DFT results

Ra₃OsO₇ [P4/mbm]
functional: DFT (r2SCAN)
volume per atom: 17.0 Å^3/atom

Ga₂AlBN₄ [P4̄2m], under biaxial strain of +1.5% in the (001) plane
functional: DFT (r2SCAN)
volume per atom: 9.8 Å^3/atom

Ba₃Sr₃P₃ICl₂ [Cm], under biaxial strain of -3.6% in the (001) plane
functional: DFT (r2SCAN)
volume per atom: 33.2 Å^3/atom

Rb₂K₃BaBr₆ [C2/m]
functional: r2SCAN+rVV10
volume per atom: 37.2 Å^3/atom

Er₂HfS₅ [C2/m]
functional: r2SCAN+rVV10
volume per atom: 24.0 Å^3/atom

Tl₄SnSe₈ [R3m], under uniaxial strain of -1.5% in the [0001] direction
functional: DFT (PBEsol)
volume per atom: 28.5 Å^3/atom

Pd₂Au₅In [Pbam]
functional: DFT (r2SCAN)
volume per atom: 17.1 Å^3/atom

Mn₂W₃O₈ [P6₃mc]
functional: r2SCAN+U
volume per atom: 11.7 Å^3/atom

Ag(C₂H₆N₂S)(CN) [P1̄]
functional: r2SCAN+rVV10
volume per atom: 11.1 Å^3/atom

CaLa [P4/nmm]
functional: revTPSS
volume per atom: 38.7 Å^3/atom

Ni₅GaP [P4/mmm], under biaxial strain of +2% in the (100) plane
functional: DFT (r2SCAN)
volume per atom: 11.5 Å^3/atom

Ra₄CaU₃O₁₂ [C2/m]
functional: r2SCAN+U
volume per atom: 17.5 Å^3/atom

K₂RuOs₃O₁₂ [C2]
functional: DFT (r2SCAN)
volume per atom: 14.3 Å^3/atom

FeRh2IrO8 [Cmmm]
functional: r2SCAN+U
volume per atom: 10.5 Å^3/atom

Y2Ir2In [Immm], +3% biaxial strain in the (100) plane
functional: DFT (r2SCAN)
volume per atom: 22.1 Å^3/atom

diindium trisulfide [R3̄c], under biaxial strain of +0.5% in the (101̄0) plane
functional: DFT (r2SCAN)
volume per atom: 22.4 Å^3/atom
measured: unstrained In2S3 (R-3c): volume = 21.83 Å³/atom (diffraction)

Ca2Bi2O5 [P-1]
functional: DFT (r2SCAN)
volume per atom: 16.6 Å^3/atom

distrontium cerium oxide [Pbam]
functional: DFT (r2SCAN)
volume per atom: 16.3 Å^3/atom

TaWRu₆ [P4/mmm]
functional: PET-OMAD-S (machine-learned potential)
volume per atom: 14.1 Å^3/atom

La3Pt4 [R-3]
functional: DFT (r2SCAN)
volume per atom: 23.3 Å^3/atom

Fe₃ZnB₂ [C2/m]
functional: DFT (r2SCAN)
volume per atom: 9.6 Å^3/atom

BiSb₃O₂Se₄ [Cm]
functional: DFT (PBEsol)
volume per atom: 22.9 Å^3/atom

Ta₃Rh₅ [Cmmm]
functional: BEEF-vdW
volume per atom: 15.6 Å^3/atom

CdMg2ZnTe4 [Pmm2]
functional: AM05
volume per atom: 32.5 Å^3/atom